r2SCAN gives Mo2FeB2 in Immm, #71 a logarithmic derivative of the magnetic moment with respect to volume of 2.93 and a bulk modulus (K) of 284 GPa.
the study of doping limits (r2SCAN, against HSE06's band edges) predicts that NaBa3SbO6 in R-3c has a p-type dopability limit above the valence band edge of 0.71 eV.
r2SCAN predicts that Ca2Mn2C3 in C2/m has an average Bader volume per Ca atom of 12.8 Å³, an average Bader volume per Mn atom of 10.3 Å³ and an average Bader volume per C atom of 15.4 Å³.
r2SCAN predicts that Bi6NbO12 in R-3, #148 has an average Bader volume per Bi atom of 18.4 Å³, an average Bader volume per Nb atom of 9.1 Å³ and an average Bader volume per O atom of 14.3 Å³.
r2SCAN+rVV10 gives a zirconia (001) (P42/nmc)/Y3TaO7 (010) (C2221) junction, coincidence cell 2 a work of separation per unit area of 1.68 J/m2, a shortest film–substrate distance of 2.12 Å and an interfacial dipole of -0.193 eV.
PBEsol predicts that Sc4Ni3PtSe14 in R-3m, #166 has a ΔEf of -0.84 eV per atom.
r2SCAN with HSE06 band edges gives gallium replacing silicon in beta-WSi2 (remark: Its formation energy is below zero at every Fermi level, so either the crystal takes up this defect in bulk, or a competing phase that would limit it isn't listed) an acceptor ionization energy (0/-) of 0.00 eV and a trap depth Ec − Et (0/-) of 0.44 eV.
r2SCAN, against HSE06's band edges gives interstitial Cu in ZnAl2GeN4 in I-42m a deepest defect transition level, from the nearer of the VBM and CBM of 0.53 eV.
PBEsol+DMFT gives ordered FeGa0.2Al0.8 in P4/mmm, #123 a largest screened d-shell local moment in the paramagnetic phase of 0.613 μ_B, a largest instantaneous d-electron local moment of 1.755 μ_B and a quasiparticle mass enhancement 1/Z of 1.744.
GFN1-xTB (tight binding) predicts that PbSi7C3Ge5 in R3m, #160 has a D(E) averaged from about 0.4 eV below to about 0.4 eV above EF of 0.102 states/eV per atom.
r2SCAN predicts that La2AuAl7 in P-4m2, #115 has an optical reflectivity R at 450 nm of 57 %, an optical reflectivity R at 550 nm of 63 %, an optical reflectivity R at 633 nm of 63 % and an optical reflectivity R at 650 nm of 63 %.
PBEsol gives BaCaW2O8 in I-4m2 (on the lattice of BaSrW2O8) a min. optical phonon freq. at Γ (imag. as negative) of -52.83 1/cm.
PBEsol gives Pb3Cd2Se5 in R-3m a calculated lowest direct bandgap of 0.497 eV.
r2SCAN+rVV10 shifted to the HSE06 gap predicts that Ag2HgCl4 in I-4, #82 has an ordinary-ray index of refraction at a wavelength of 589 nm of 2.22 and a refractive index for 589 nm light polarised parallel to the c-axis of 2.02.
r2SCAN+rVV10 predicts that Ga2TeSe2 in Cc, #9 has a frequency of the highest phonon mode of 291 1/cm, a highest longitudinal-optic mode frequency at the Brillouin zone centre of 290 1/cm, a phonon band centre of 148 1/cm, a Debye temperature ΘD based on the mean phonon frequency ⟨ω⟩ of 283 K, a largest gap in the phonon spectrum of 27 1/cm and an E_ZPE of 27.5 meV atom⁻¹.
HSE06 predicts that Ba2OsO6 in Fm-3m has a calculated band gap Eg of 2.24 eV.
PBEsol predicts that Sr3Ca3SnS8 in R-3m, #166 (+3% uniaxial strain along [11-20]) (remark: without LO-TO splitting) has a maximum zone-center phonon frequency (no LO-TO splitting) of 265 1/cm.
HSE06 predicts that Na2Fe2OSe2 in I4/mmm, #139 has a maximum atom-resolved spin moment of 3.509 μ_B. As measured, Na2Fe2OSe2 (I4/mmm) has an ordered moment of 3 μB (powder, for Fe, 57Fe Mössbauer hyperfine field extrapolated to 0 K).
HSEsol predicts that MgLi2SiSe4 in I-42m, #121 has a calculated band gap Eg of 3.23 eV.
r2SCAN predicts that CaGeIrO5 in C2/c, #15 has an abs(CQ) for Ge of 12.9 MHz and a max. NQR freq. (Ge) of 2.14 MHz.
r2SCAN predicts that the 99Ru Mössbauer spectrum of ScRuIrSi in F-43m has a ruthenium isomer shift referenced to metallic ruthenium of -0.57 mm/s and an e²qQ for Ru of 0.00 mm/s.
r2SCAN gives SeF in P1, #1 (remark: signs depend on the cell's orientation) a SHG coefficient d14 of 2.01 pm/V, a SHG coefficient d23 of -0.60 pm/V, a SHG coefficient d32 of 0.17 pm/V and a SHG coefficient d22 of -0.04 pm/V.
r2SCAN predicts that La3Mg3Pd2Au in P-62m (remark: metallic, and in good metals electrons carry most of the heat) has a ratio of bulk modulus to shear modulus of 2.73, a longitudinal acoustic velocity of 3.71 km s⁻¹, a vt of 1.84 km s⁻¹, an average elastic wave velocity vm of 2.07 km s⁻¹, a Debye temperature of 212 K and a κ_min of 0.49 W/(m·K).
r2SCAN predicts that CuCNSe in R3m, #160 has a mean atomic volume of 19.5 Å3/atom.
HSE06 predicts that a vacant boron site in Sr7Zr(BO3)6 in R-3, #148 has a trap level Et − Ev (2+/+) of 0.61 eV, a trap depth Ec − Et (2+/+) of 5.25 eV, a trap level Et − Ev (+/0) of 1.45 eV, a donor ionization energy (+/0) of 4.41 eV, an acceptor ionization energy (0/-) of 2.44 eV and a trap depth Ec − Et (0/-) of 3.42 eV.
r2SCAN+rVV10 gives a NaTlO2 (10-14) (R-3m)/tin dioxide (110) (P42/mnm) junction a work of separation per unit area of 1.53 J/m2, a shortest film–substrate distance of 2.07 Å and an interfacial dipole of -2.26 eV.
G₀W₀@r2SCAN, with the vacuum from r2SCAN gives the (100) Aurivillius-phase SrBi2Ta2O9 surface in Cmc21, #36 a surface G₀W₀ ionisation potential (IP) of 8.88 eV and a surface G0W0 electron affinity of 4.70 eV. When SrBi2Ta2O9 (Cmc21) is measured, the surface electron affinity is 3.4 eV (film, XPS).
r2SCAN predicts that ScHf3Zr2 in P-62m, #189 has a mean atomic volume of 22.9 Å3/atom.
r2SCAN gives Ba2Zr7O16 in R-3, #148 (at 600 K) a cubic force at classical thermal amplitudes (% of harmonic) of 19, a 100 × τ_4ph⁻¹/τ_total⁻¹ for heat-carrying modes of 8 and a 100 × κC/(κP + κC) of 32.
r2SCAN gives CoRhPd in P3m1, #156 a site-projected magnetic moment of Co of 2.26 μ_B, a site-projected magnetic moment of Rh of 0.79 μ_B and a site-projected magnetic moment of Pd of 0.36 μ_B.
r2SCAN+U predicts that Sr4Co3IO12 in R-3 has a site magnetic moment (max.) of 2.82 μ_B, a saturation magnetisation μ_0M_s of 0.00 T and an energy of the lowest non-ferromagnetic order relative to the ferromagnetic state of -155 meV per magnetic atom.
r2SCAN gives Sn3W(PO4)6 in R3 (at 300 K) a phonon thermal conductivity in the a direction inside one 100 nm grain of 1.1 W/(m·K) and a κL along b in a single 100 nm grain of 1.1 W/(m·K).